First-principles data

| Compound | Space group | Case | lab value | Method | Remark | Result |
|---|---|---|---|---|---|---|
| UI2Cl | Cmcm | - | - | r²SCAN+rVV10 | - | calculated least direct gap 0.61 eV |
| Ta₃Te₄S₂ | P3m1 | - | - | r²SCAN+rVV10 | - | states at the Fermi level 0.55 per eV per atom |
| C8H13ClN4O3 | C2 | - | - | r²SCAN+rVV10 | - | elastic constant (C11) 86.2 GPa; elastic constant (C12) 13.3 GPa; elastic constant (C13) 33.4 GPa; elastic constant (C22) 24.0 GPa; elastic constant (C23) 10.6 GPa; elastic constant (C33) 48.6 GPa |
| PtSnS₄ | Imma | on the lattice of SnPtSe4 | - | DFT (PBEsol) | - | mean electron effective mass 0.54 electron masses |
| Cr₂CoAg₂S₆ | C2/m | at 600 K | - | DFT (r2SCAN) | metallic, and in good metals electrons carry most of the heat; the lattice part leaves out scattering by electrons, so may be too high | lattice thermal conductivity 3.0 W/(m K); isotopically pure lattice thermal conductivity 3.0 W/(m K); lattice thermal conductivity in 100 nm grains 2.5 W/(m K); lattice thermal diffusivity 1.4 mm²/s; isochoric heat capacity 2.07 MJ/(m³ K); heat capacity weighted anharmonic linewidth percent of frequency 5.3 |
| Rb2NpS4 | I4/mmm | - | - | r²SCAN+rVV10 | - | largest spin moment within a sphere 1.54 μB |
| Bi₂HgF₈ | C2/m | - | - | DFT (r2SCAN) | - | mean electronic relative permittivity 3.108; long-wavelength refractive index (mean over directions) 1.763 |
| RuV₂Ti | F4̄3m | - | - | DFT (PBEsol) | - | elastic constant C44 50.18 GPa; Poisson's ratio (Hill average) 0.360; longitudinal speed of sound in a polycrystal 6.266 km/s; transverse speed of sound in a polycrystal 2.927 km/s; elastic Debye temperature 411.8 K |
| Zn₃BaSi | I4mm | - | - | DFT (PBEsol) | - | density of states within about 0.2 eV of the Fermi level 0.410 states/eV per atom; shear modulus (Hill average) 38.32 GPa; Young's modulus (Hill average) 95.23 GPa; elastic constant C11 114.2 GPa; elastic constant C12 23.55 GPa; elastic constant C13 48.14 GPa |
| ScCs₂Te₃ | Cmcm | - | - | hybrid DFT (HSE06) | - | calculated band gap 0.00 eV |
| Ba2CuSi2O7 | P-421m | (001) surface, ending in 2 Ba over 2 O | - | DFT (r2SCAN) | - | tensile surface stress averaged over directions -0.6 N/m |
| Zn₂Au₄ScY | R3̄m | - | - | DFT (r2SCAN) | - | formation energy -0.65 eV per atom |
| MoCrAl2B2 | Amm2 | - | - | DFT (r2SCAN) | - | bulk modulus 214 GPa |
| MgAs₂ | I4₁22 | Co(As) | - | the study of a defect (r²SCAN, along one configuration coordinate) | - | width of the defect's emission band at half its height, at 300 K 0.28 eV; defect's Huang-Rhys factor 13.1 |
| Li₃NbO₄ (trilithium niobate) | I4/mmm | - | Li3NbO4 (C2/m): volume 9.39 Å³/atom (20 K, diffraction) | TM | - | volume 8.8 Å³ per atom |
| Ti₂LiO₄ | C2/m | - | - | r²SCAN+U | - | electron density of states mass 8.1 m_e; effective density of conduction states at 300 K 5.7e+20 per cm³; distance to the next conduction band of its spin 0.01 eV; hole mass 1.9 m_e; hole density of states mass 5.2 m_e; effective density of valence states at 300 K 3e+20 per cm³ |
| Hf₃BN₅ | R3̄c | - | - | DFT (r2SCAN) | - | net magnetic moment 0.00 μB per atom |
| AlSr₂SiP | P2₁/m | - | - | HSE06 + spin-orbit coupling | - | undoped Seebeck coefficient (600 K) 137 μV/K; undoped Seebeck coefficient (900 K) 88 μV/K |
| Zr3VN4 | R-3m | - | - | PBEsol+DMFT | - | largest lasting moment of a d shell in the paramagnet 1.862 μB; largest instantaneous moment of a d shell 2.387 μB |
| SrGeVO₅ | C2/c | - | - | r²SCAN+U | - | energy above hull 1 meV/atom; density 4.84 g/cm³ |
| MnSbS₂Cl | Pnma | - | - | r²SCAN+rVV10 | - | net magnetic moment 0.00 μB per atom |
| RhSrGe₃ | I4mm | at 300 K | - | DFT (r2SCAN) | - | frequency below which heat is carried (50%) 65 cm-1; frequency below which heat is carried (90%) 134 cm-1 |
| BaCa2Sb2 | P-3m1 | holes | - | r²SCAN + spin-orbit coupling | The undoped crystal's own electrons and holes change the coefficient by 10 μV/K or more up to 10¹⁸ per cm³ at 900 K, and the second set's often at heavier doping and lower temperature too. Those values hang on the gap, and on giving electrons and holes the same relaxation time. r2SCAN usually makes a gap too narrow. HSE06 gives these bands a gap of 1.62 eV | highest power factor over relaxation time (with a coefficient of at least 100 microvolt per K, 300 K) 5.9 ×10¹⁰ W/(m K² s) |
| CdSmCsSe₃ | Cmcm | - | - | r²SCAN+rVV10 | - | vibrational free energy (50 K) 19 meV/atom; vibrational free energy (100 K) 11 meV/atom; vibrational free energy (200 K) -18 meV/atom; vibrational free energy (298 K) -59 meV/atom; vibrational free energy (600 K) -228 meV/atom; vibrational free energy (1000 K) -513 meV/atom |
| C4H8F2O6Pb2S2 | C2/c | - | - | r²SCAN+rVV10 shifted to the HSE06 gap | - | refractive index at long wavelengths 1.75; electronic permittivity 3.06; refractive index at 589 nm 1.77; birefringence at long wavelengths 0.012; birefringence at 589 nm 0.012; Abbe number 45 |
| NiGe3P4 | I-42m | - | - | DFT (r2SCAN) | - | reflectance (450 nm) 49 %; reflectance (550 nm) 49 %; reflectance (633 nm) 45 %; reflectance (650 nm) 46 % |
| Ru₃Co | Pmmn | - | - | DFT (r2SCAN) | - | elastic constant (C44) 149 GPa; elastic constant (C55) 135 GPa; elastic constant (C66) 130 GPa |
| CsSrCaO6Br | R3 | on the lattice of CsSrCaO6I | - | DSH | - | calculated band gap 5.09 eV |
| AlInAuCa | Cmc2₁ | - | - | DFT (r2SCAN) | - | reflectance (450 nm) 61 %; reflectance (550 nm) 53 %; reflectance (633 nm) 56 %; reflectance (650 nm) 56 % |
| Rh₂BiTe₃ | P3̄m1 | - | - | r²SCAN+rVV10 | - | interband ε2 (3 eV) 15; interband ε2 (5 eV) 6.2 |
| Hf₃BN₂ | Immm | -2.25% biaxial strain in the (001) plane, other dimensions held | - | DFT (r2SCAN) | - | density of states within about 0.2 eV of the Fermi level 0.212 states/eV per atom; energy relative to the unstrained cell 24.64 meV/atom; mean in-plane stress, positive in tension -14.97 GPa |
| GaPO₂Se₂ | P1 | - | - | DFT (r2SCAN) | - | density 3.772 g/cm³; mean distance to the nearest neighbour 1.819 Å; lattice constant a 5.081 Å; lattice constant b 5.557 Å; lattice constant c 5.673 Å; mean distance from the O site to its 2 nearest neighbours 1.708 Å |